magnesium oxide (MgO), diffusion of oxygen-site chlorine via oxygen vacancies, rock-salt, triply positive by CCSD(T) embedded in RPA+ (remark: this method missed its lab check) => migration barrier in all three dimensions 2.15 eV
rhombohedral MoWO6 (No. 160) by r2SCAN => band-gap shift per unit pressure -28.5 meV/GPa, calculated dE_g/d ln V 3.93 eV, calculated change in the smallest direct energy gap per unit volumetric strain 4.05 eV, inverse volume compressibility 138 GPa
single-layer MoSe2 contacted by Au(100) by r²SCAN+rVV10 with HSE06 band edges (remark: this method failed a lab check: a barrier's change between two contacts, against spectra) => electron injection barrier 0.748 eV, hole injection barrier 1.057 eV
orthorhombic MoMg3N4 (No. 31), Mo_i center by HSE06 (remark: further charges may be stable) => transition level ε(2+/3+) measured from the VBM 1.28 eV, transition level ε(2+/3+) measured down from the CBM 2.98 eV
monoclinic NaBr·2H2O (No. 14) by r²SCAN+rVV10 with HSE06 band edges (remark: only lower bounds) => p-type pinning level above the valence band edge 0.84 eV
V5Ag (P2/m) by HSE06 => electronic density of states near the Fermi level (within about 0.4 eV) 0.611 states/eV per atom
tetragonal Nb2SiSb2 (No. 127) by a learned potential, on a structure that the potential relaxed and DFT didn't => volume of the MLFF-optimized structure without DFT optimization 19.73 A^3/atom, E_f (MLIP energy and geometry, not DFT-relaxed) -0.047 eV/atom, ML-potential decomposition energy (negative if stable, structure relaxed by the potential and not by DFT) 450 meV atom⁻¹
monoclinic C16H14 (No. 4) by r²SCAN+rVV10 => energy above the convex hull 179 meV atom⁻¹, cohesive energy E_c 5.17 eV/atom, calculated density 1.27 g/cm³
orthorhombic PdCa2Si3 (No. 69) by r2SCAN => interband contribution to ε_2 at 3 eV 10, interband contribution to ε_2 at 5 eV 5.9
tetragonal W5P4 (No. 87) by r2SCAN => real part of the dielectric function at 633 nm 14, imaginary part of the dielectric function at 633 nm 24
rhombohedral TiNiY2O6 (No. 146) by r²SCAN+U => E_f -3.22 eV/atom
bixbyite indium oxide (No. 206), Pb_In center, 24d (0.28, 0, 0.25), at the defect's most favourable chemical potentials by r²SCAN with HSE06 band edges (remark: further charges may be stable) => E_f(q = +1, E_F = E_VBM) -1.62 eV, E_f(q = -1, E_F = E_VBM) 4.01 eV
hexagonal CdS(11-20) grown on CaCN2(11-20) by r²SCAN+rVV10 => work of interfacial separation 0.643 J/m², shortest distance across the interface 2.24 Å, interface dipole (ID) 1.39 eV
tetragonal Sn4ZnRu5 (No. 123), (110) slab by r2SCAN (remark: on (110), next to Ru, Sn and Zn) => r2SCAN energy of N2 fragments coadsorbed on neighboring sites 0.74 eV
monoclinic Pd2MnZn2O8 (No. 12) by r2SCAN => magnetization M 0.00 μ_B/atom
CuAu2ZnAl (P21/m) by r2SCAN => mean Bader basin volume V_Bader of Cu 12.1 Å^3, mean Bader basin volume V_Bader of Au 22.4 Å^3, mean Bader basin volume V_Bader of Zn 11.9 Å^3, mean Bader basin volume V_Bader of Al 7.0 Å^3
tetragonal Ga2Ag2Y (No. 139) by r2SCAN => interband contribution to ε_2 at 0.5 eV 44, interband contribution to ε_2 at 0.75 eV 30, interband contribution to ε_2 at 1 eV 30, interband contribution to ε_2 at 1.25 eV 14, interband contribution to ε_2 at 1.5 eV 12, interband contribution to ε_2 at 2 eV 8.4
rhombohedral ErKO2 (No. 166), T = 600 K by r2SCAN => lattice thermal conductivity κ_L 4.6 W/(m K), k_L (no isotope scattering) 4.6 W/(m K), κ_L at 100 nm grain size 3.7 W/(m K), thermal diffusivity α (lattice only) 1.8 mm²/s, isochoric heat capacity per unit volume 2.56 MJ/(m³ K), heat-capacity-weighted anharmonic phonon linewidth as a percentage of frequency 4.4
tetragonal Rh4Sc3Ge (No. 123) by r2SCAN => ρλ along the worst axis 20.1 ×10⁻¹⁶ Ω m²
half-Heusler CoZrSb, T = 600 K by r2SCAN => phonon frequency at 50% of cumulative κ_lat (grain size 100 nm) 125 cm⁻¹, phonon frequency at 90% of cumulative κ_lat (grain size 100 nm) 192 cm⁻¹
scheelite-type zirconium silicate by MACE-MPA-0+D3(BJ) (machine-learned potential) => atomic volume 10.1 A^3/atom; vs measured: volume = 10.09 Å³/atom (diffraction)
tetragonal YLaMg (No. 107), Cd_Mg center, 1-in-9 replacement by PBEsol => substitution energy -0.48 eV
zinc-blende ZnTe, strained +4.5% in shear between [001] and [110] by mBEEF (remark: doubtful: the cell may not be fully relaxed) => strain energy per atom 6.879 meV atom⁻¹, shear component of the stress tensor 1.194 GPa
orthorhombic ThCuCsSe3 (No. 63) by HSE06 => calculated direct band gap 2.60 eV, calculated E_g (with SOC) 2.49 eV, calculated direct band gap with SOC 2.57 eV
Ca2CdN2 (I4/mmm) by r²SCAN+rVV10 => E_f -0.73 eV/atom
monoclinic GaAg2Y8 (No. 12) by r2SCAN => number of 4d electrons per yttrium atom in filled states 2.1, band center ε_4d − E_F of occupied Y states -1.19 eV, number of 4d electrons per silver atom in filled states 9.7, band center ε_4d − E_F of occupied Ag states -5.28 eV, number of 4s electrons per gallium atom in filled states 1.2, band center ε_4s − E_F of occupied Ga states -6.35 eV
CaFeO2 (P-421m), (001) surface, ending in Ca over 2 O by r²SCAN+U => local magnetic moment of the topmost Fe atoms 3.33 μB
Cmcm SrSn(010) on Fm-3m Pb(111) by r²SCAN+rVV10 => work of interfacial separation 0.846 J/m², shortest distance across the interface 3.16 Å, work function of the film minus that of the substrate -1.52 eV
ZrVS4 (P-3m1) by r²SCAN+D3(BJ)-ATM => atomic volume 20.2 A^3/atom
trigonal Co2SrF6 (No. 162) by r²SCAN+U => magnetization M 0.67 μ_B/atom
Nb2Mn3Al (P63/mmc) by MS1 => magnetization M 0.45 μ_B/atom
Na4SrLa3Ta2V6O24 (R32), double counting: following, bands: r2scan, kelvin: 600 by r²SCAN+DMFT at 600 K => minimum of the magnetic-ion character at the VBM and at the CBM (DMFT, 0 if gapless or if the gap is set by a wide band) 0.00 %